First-principles data

| compound | symmetry | method | remark | result | measured |
|---|---|---|---|---|---|
| glassy Y0.65Zr0.19Hf0.1Ta0.06O1.7 | - | r²SCAN+rVV10 | a learned potential made the glass | harmonic heat capacity (100 K) 0.171 J/(g K); harmonic heat capacity (150 K) 0.259 J/(g K); harmonic heat capacity (200 K) 0.326 J/(g K); harmonic heat capacity (250 K) 0.372 J/(g K); harmonic heat capacity (300 K) 0.405 J/(g K); harmonic heat capacity (400 K) 0.446 J/(g K) | - |
| orthorhombic CrSb2 | Pnnm | r²SCAN+rVV10 | - | net moment 0.0 μB per atom | CrSb2 (I4/mcm): saturation moment per atom = 0.4 μB (saturation moment) |